Compound & Space group & System & Theory & Remark & Result & experiment \\
\hline
RhSrKH₆ & F4̄3m, #216 & +3% (110) biaxial strain & HSE06+BSE & - & n_BSE(589 nm) 2.119 & - \\
Dy2S3 & Pnma & - & DFT-r2SCAN & - & clamped-ion dielectric permittivity ε(∞) 7.32; ionic dielectric constant 10.0; optical refractive index 2.71; Δn 0.082; reflectance in the transparent region below the gap 0.212; electronic polarizability volume 17.4 Å³ per formula unit & Dy2S3 (γ, Th3P4-defect structure, I-43d): electronic permittivity = 7.8 \\
Y2TeS & R3m & - & WC & - & near-Fermi-level density of states (DOS, window half-width ≈ 0.2 eV) 0.189 states/eV per atom; mean Fermi velocity ⟨vF⟩ 3.120 10⁵ m/s & - \\
Zn₅Rh₂La₄ & P2/m, #10 & - & DFT-r2SCAN & - & reflectance at 450 nm 50 %; reflectance at 550 nm 56 %; reflectance at 633 nm 60 %; reflectance at 650 nm 61 % & - \\
CdInAsS & R3m & - & r2SCAN+SOC & The undoped crystal's own electrons and holes change the coefficient by 10 μV/K or more up to 10¹⁸ per cm³ at 600 K and up to 10¹⁹ at 900 K, and the second set's often at heavier doping and lower temperature too. Those values, of which some even have their sign reversed, hang on the gap, and on giving electrons and holes the same relaxation time. r2SCAN usually makes a gap too narrow. HSE06 gives these bands a gap of 0.80 eV & intrinsic thermopower at 300 K with a scattering rate proportional to the density of states -774 μV/K; intrinsic thermopower at 600 K with a scattering rate proportional to the density of states -396 μV/K; intrinsic thermopower at 900 K with a scattering rate proportional to the density of states -262 μV/K & - \\
ZnTa₃ & P4/mmm, #123 & - & DFT-r2SCAN & - & plasma frequency ωp 4.89 eV; rms Fermi velocity ⟨v_F²⟩^(1/2) 4.42 ×10⁵ m/s; ρ0λ product 9.73 ×10⁻¹⁶ Ω m²; ωp,min 4.46 eV; maximum plasma frequency 5.09 eV; electrical resistivity times electron mean free path (ρ·λ) for transport along the best axis 8.84 ×10⁻¹⁶ Ω m² & - \\
RhAuSe₂ & R3̄m, #166 & - & DFT-r2SCAN & - & principal EFG component Vzz at the Rh site 6.00 ×10²¹ V/m²; Rh-site field-gradient asymmetry parameter 0.00; principal EFG component Vzz at the Se site 7.63 ×10²¹ V/m²; Se-site field-gradient asymmetry parameter 0.00 & - \\
Ti4Mn6GeSi & P-3m1 & - & DFT-r2SCAN & - & crystal density 6.22 g/cm³; cohesive energy (E_coh) 4.22 eV per atom; DOS(EF) 0.58 per eV per atom & - \\
In₅Ag(010) & Cmmm, #65 & 19.6-Å-thick slab & DFT-r2SCAN & - & WF 4.2 eV & - \\
Al₂AuNi₂ & P4/mbm, #127 & - & DFT-r2SCAN & - & unsigned quadrupole coupling constant (QCC) of Al 9.25 MHz; Al NQR frequency ν_NQR (highest line) 2.59 MHz & - \\
CrB4 & Immm & - & DFT-r2SCAN & - & interband contribution to ε2 at 0.5 eV 39; interband contribution to ε2 at 0.75 eV 21; interband contribution to ε2 at 1 eV 15; interband contribution to ε2 at 1.25 eV 11; interband contribution to ε2 at 1.5 eV 12; interband contribution to ε2 at 2 eV 17 & - \\
Ni₃La gate on a-ZrO₂ & - & - & DFT-r2SCAN & a learned potential made the glass & Φm,vac (separated metal slab) 2.793 eV; unrelaxed Wad 2.428 J/m2 & - \\
kesterite ZnCu₂GeS₄ & I4̄, #82 & Fe_Zn & r2SCAN with HSE06 band edges & - & no. of unpaired electrons for defect charge +1 5; no. of unpaired electrons for defect charge 0 4; no. of unpaired electrons for defect charge -1 3 & - \\
SnGe6Se3S2Te2 & Imm2 & at 4 GPa & DFT-r2SCAN & - & a 3.914 angstrom; cell length b 5.654 angstrom; unit-cell edge length c 28.62 angstrom; crystal density 5.825 g/cm³; average nearest-neighbour interatomic distance 2.634 angstrom; min. S–1NN distance 2.514 angstrom & - \\
MgKCl₃ & P4/mbm, #127 & electron carriers & HSE06+SOC & - & Seebeck coefficient (1e+18 cm⁻³ doping, 300 K) -374 μV/K; Seebeck coefficient (1e+19 cm⁻³ doping, 300 K) -187 μV/K; Seebeck coefficient (1e+20 cm⁻³ doping, 300 K) -55 μV/K & - \\
HgZn₅S₂Te₄ & P3m1, #156 & - & PET-OMat-S (machine-learned potential) & - & atomic volume 27 Å³/atom & - \\
ScZrCoGe2 & C2/m & - & DFT-r2SCAN & - & DOS(EF) 0.40 per eV per atom & - \\
Ca(SCN)2·4H2O & P3221 & - & r2SCAN+rVV10 & - & shear modulus 9.9 GPa; modulus of elasticity in tension 26.2 GPa; Poisson's ratio 0.32; crystal density 1.71 g/cm³; inverse volume compressibility 24.3 GPa; AU 0.63 & - \\
Co3InSnS2 & R-3m & O on S's site & r2SCAN with HSE06 band edges & - & (+/0) defect level above the top of the valence band 0.29 eV; (+/0) defect level below the bottom of the conduction band 0.43 eV & - \\
TaFe2Pt8 & C2/m & - & DFT-r2SCAN & - & resistivity–mean free path product along the worst axis 21.6 ×10⁻¹⁶ Ω m²; current spin polarization 12 % & - \\
L21 AlNbFe₂ & - & - & DFT-r2SCAN & - & energy above the convex hull 18 meV atom⁻¹; cohesive energy (E_coh) 5.06 eV per atom; crystal density 7.58 g/cm³ & - \\
Al2SnTe & I-42d & at 300 K & r2SCAN+rVV10 & - & 3rd-order/2nd-order force ratio in percent for thermal displacements with classical statistics 18; percent of heat-carrying phonon scattering due to four-phonon processes 14; percentage contribution of tunneling to thermal conductivity 1 & - \\
Ni2In-type BaF₂ & - & at a pressure of 12 GPa & WC & - & calculated band gap Eg 5.7 eV & BaF2 (Fm-3m) at ambient pressure: band gap = 10.5 eV \\
TbPmK₂Se₄ & P2/m, #10 & - & r2SCAN+rVV10 & - & average K Bader charge 0.80 e; average Pm Bader charge 1.88 e; average Tb Bader charge 1.90 e; average Se Bader charge -1.34 e & - \\